Simulation summary

Na₂Li₇As₃ (I4/mmm) by r2SCAN, harmonic, at constant volume → lattice specific heat at 298 K in the harmonic approximation (r2SCAN) 264 J/(mol K)
alpha-aluminium hydride (AlH3), at 6 GPa by PET-OMAD-S (machine-learned potential) → standard entropy at 298.15 K 31.208 J/(mol K); vs experiment: AlH3 (hexagonal, R-3c) at ambient pressure: standard entropy = 30 J/(mol K) (298.15 K)
MgCuAl (Cmcm) by PET-MAD, by thermodynamic integration → melting temperature from a universal interatomic potential 957 K, heat of fusion by a universal potential 48.9 kJ/mol, ΔV/V on melting (uMLIP) 7.1 %
PrB2C2 (P4/mbm) by PBEsol, quasi-harmonic to first order, at constant pressure → constant-pressure heat capacity at 300 K calculated with PBEsol 73.0 J/(mol K)
rock-salt potassium fluoride (KF) by DFT-PBE → isotropically averaged linear thermal expansion coefficient (TEC) at 300 K 36.33 10⁻⁶/K, Grüneisen parameter at 300 K 1.630, Cp(300 K) 50.02 J/(mol K), standard entropy at 298.15 K 68.98 J/(mol K); vs experiment: linear thermal expansion coefficient = 34.8 10⁻⁶/K (300 K), Grüneisen parameter = 1.45 (298 K, thermal expansion), heat capacity = 49.04 J/(mol K) (298 K), standard entropy = 67 J/(mol K) (cubic)
ordered Ta₀.₅Nb₀.₅NI (Pmm2) by PET-MAD, harmonic, at constant volume, on a structure that the potential relaxed and DFT didn't → harmonic heat capacity at 298 K by a learned potential 63.3 J/(mol K)
Sc₃Zr₃OsSn₂ (P6̄2m) by a learned potential, quasi-harmonic to first order, at constant pressure, on a structure that the potential relaxed and DFT didn't → heat capacity at constant pressure at 300 K by a learned potential 218.7 J/(mol K)
scheelite-type barium molybdate(VI) (BaMoO4) (I4₁/a) by PET-OMAD-S (machine-learned potential) → lowest optical phonon frequency at Γ (imaginary shown as negative) 74.23 1/cm, isotropically averaged linear thermal expansion coefficient (TEC) at 300 K 14.08 10⁻⁶/K, Grüneisen parameter at 300 K 1.271, Cp(300 K) 119.16 J/(mol K), standard entropy at 298.15 K 153.54 J/(mol K); vs experiment: linear thermal expansion coefficient = 8.53 10⁻⁶/K (powder, 298 to 1273 K, high-temperature X-ray diffraction), heat capacity = 114.7 J/(mol K) (298 K), standard entropy = 144.3 J/(mol K) (298 K)
ReAlGe (I4mm), element: Ge by a learned potential, harmonic, on a structure that the potential relaxed and DFT didn't → MLIP ratio of the top to the bottom of the first phonon gap (1 if gapless) 1.06, zero-point vibrational energy (ZPVE) from a machine-learning interatomic potential 42.0 meV/atom, MLIP vibrational entropy S_vib at 298 K 78.6 J/(mol K), Ge phonon band center (MLIP) 204 1/cm, √⟨u²⟩ per Cartesian direction for Ge at T = 298 K (machine-learned force field) 0.058 angstrom
LiF (Fm-3m) by r2SCAN, quasi-harmonic to first order, at constant pressure, with the electrons' part, if any → heat capacity at constant pressure at 300 K (r2SCAN) 42.8 J/(mol K); vs experiment: heat capacity = 41.92 J/(mol K) (293 K)
barium metaantimonate (BaSb₂O₆) (P3̄1m) by PET-MAD, quasi-harmonic to first order, at constant pressure, on a structure that the potential relaxed and DFT didn't → heat capacity at constant pressure at 300 K by a learned potential 170.1 J/(mol K)
AgCd (Pnma) by PBEsol, quasi-harmonic to first order, at constant pressure → constant-pressure heat capacity at 300 K calculated with PBEsol 51.8 J/(mol K)
B1 calcium monosulfide (CaS), at 3 GPa by DFT-PBEsol → isotropically averaged linear thermal expansion coefficient (TEC) at 300 K 10.87 10⁻⁶/K, Grüneisen parameter at 300 K 1.369, Cp(300 K) 46.06 J/(mol K), standard entropy at 298.15 K 53.02 J/(mol K); vs experiment: CaS (Fm-3m) at ambient pressure: heat capacity = 47.4 J/(mol K) (single crystal, 298 K), standard entropy = 13.5 cal/(mol K) (crystalline solid, 298.15 K, low-temperature calorimetry); CaS (rock salt, Fm-3m) at ambient pressure: linear thermal expansion coefficient = 17 10⁻⁶/K (298 K)
sodium yttrium sulfide (NaYS₂) (R3̄m), at 0.5 GPa by DFT-PBEsol → standard entropy at 298.15 K 119.68 J/(mol K)
ordered Ga₀.₇₅Al₀.₂₅Sb (P4̄m2) by PET-OMAD-S (machine-learned potential) → lowest optical phonon frequency at Γ (imaginary shown as negative) 49.14 1/cm, isotropically averaged linear thermal expansion coefficient (TEC) at 300 K 6.733 10⁻⁶/K, Grüneisen parameter at 300 K 0.713, Cp(300 K) 47.34 J/(mol K), standard entropy at 298.15 K 75.28 J/(mol K)
akimotoite (MgSiO3) (R-3), at 9 GPa by DFT-PBEsol → standard entropy at 298.15 K 50.65 J/(mol K); vs experiment: MgSiO3 (akimotoite, R-3) at ambient pressure: standard entropy = 54.013 J/(mol K) (298 K)
NaMgAs (P4/nmm) by DFT-PBEsol → isotropically averaged linear thermal expansion coefficient (TEC) at 300 K 23.29 10⁻⁶/K, Grüneisen parameter at 300 K 1.440, Cp(300 K) 72.45 J/(mol K), standard entropy at 298.15 K 102.54 J/(mol K)
Li₄BaSb₂ (R3̄m) by PBEsol, harmonic → PBEsol highest phonon frequency ω_max 392 1/cm, most negative imaginary-mode wavenumber calculated with the PBEsol functional (0 if none) 0 1/cm, wavenumber of the softest Γ-point optical mode from DFT-PBEsol (negative when imaginary) 61 1/cm, constant-volume heat capacity at 298 K (PBEsol, harmonic approximation) 158.2 J/(mol K), mean vibration frequency ⟨ω⟩ of barium atoms with the PBEsol functional 76 1/cm, one-dimensional root mean square displacement of barium atoms at 298 K (PBEsol) 0.112 angstrom
ordered Ge₀.₂₅Si₀.₇₅ (P3m1) by DFT-PBEsol → lowest optical phonon frequency at Γ (imaginary shown as negative) 67.54 1/cm, isotropically averaged linear thermal expansion coefficient (TEC) at 300 K 2.883 10⁻⁶/K, CTE perpendicular to c at 300 K 2.705 10⁻⁶/K, αc at 300 K 3.239 10⁻⁶/K, Grüneisen parameter at 300 K 0.452, Cp(300 K) 20.81 J/(mol K)
L12 PtAu₃ by PET-OMAD-S (machine-learned potential) → isotropically averaged linear thermal expansion coefficient (TEC) at 300 K 12.96 10⁻⁶/K, Grüneisen parameter at 300 K 2.942, Cp(300 K) 100.96 J/(mol K), standard entropy at 298.15 K 179.52 J/(mol K)
LiBeBr₃ (C2/c) by PBEsol, harmonic, at constant volume → constant-volume heat capacity at 298 K (PBEsol, harmonic approximation) 112.5 J/(mol K)
spinel CuTi₂S₄ by PBEsol, quasi-harmonic to first order, at constant pressure, with the electrons' part, if any → constant-pressure heat capacity at 300 K calculated with PBEsol 160.3 J/(mol K)
CsCl-type SmTl by PBEsol, quasi-harmonic to first order, at constant pressure → constant-pressure heat capacity at 300 K calculated with PBEsol 51.4 J/(mol K)
LiNbO3-type lithium osmate (LiOsO3) by PET-OMAD-S (machine-learned potential) → lowest optical phonon frequency at Γ (imaginary shown as negative) 161.6 1/cm, isotropically averaged linear thermal expansion coefficient (TEC) at 300 K 7.731 10⁻⁶/K, Grüneisen parameter at 300 K 1.093, Cp(300 K) 97.25 J/(mol K), standard entropy at 298.15 K 92.45 J/(mol K)
KSr₃BiO₆ (R3̄c), element: Sr by r2SCAN, harmonic, at constant volume → lattice specific heat at 298 K in the harmonic approximation (r2SCAN) 235 J/(mol K)
CaPd₂As₂ (I4/mmm) by PBEsol with the coupling to phonons → electronic heat capacity coefficient γel 6.53 mJ/(mol K²); vs experiment: Sommerfeld coefficient = 6.5 mJ/(mol K²) (from 0.45 to 4.5 K, from the normal-state heat capacity, on a single crystal)
TlRhSnBr₆ (R3) by PBEsol, harmonic, at constant volume → constant-volume heat capacity at 298 K (PBEsol, harmonic approximation) 217.8 J/(mol K)
CsKNa2Te2 (P4mm) by r2SCAN+rVV10, quasi-harmonic to first order, at constant pressure, with the electrons' part, if any → heat capacity at constant pressure at 300 K (r2SCAN) 151.8 J/(mol K)
ordered NaI₀.₅Br₀.₅ (P4/mmm) by DFT-PBEsol → isotropically averaged linear thermal expansion coefficient (TEC) at 300 K 46.53 10⁻⁶/K, Grüneisen parameter at 300 K 1.918, Cp(300 K) 52.76 J/(mol K), standard entropy at 298.15 K 95.04 J/(mol K)
BSb (F-43m) by PET-OMAD-S (machine-learned potential) → isotropically averaged linear thermal expansion coefficient (TEC) at 300 K 4.821 10⁻⁶/K, Grüneisen parameter at 300 K 0.818, Cp(300 K) 37.82 J/(mol K), standard entropy at 298.15 K 43.08 J/(mol K)
HfMg₂B₆ (R3̄m) by DFT-PBEsol → isotropically averaged linear thermal expansion coefficient (TEC) at 300 K 6.700 10⁻⁶/K, Grüneisen parameter at 300 K 1.322, Cp(300 K) 148.32 J/(mol K), standard entropy at 298.15 K 115.20 J/(mol K)
Heusler LaCu₂In by r2SCAN, harmonic, at constant volume → lattice specific heat at 298 K in the harmonic approximation (r2SCAN) 97.6 J/(mol K)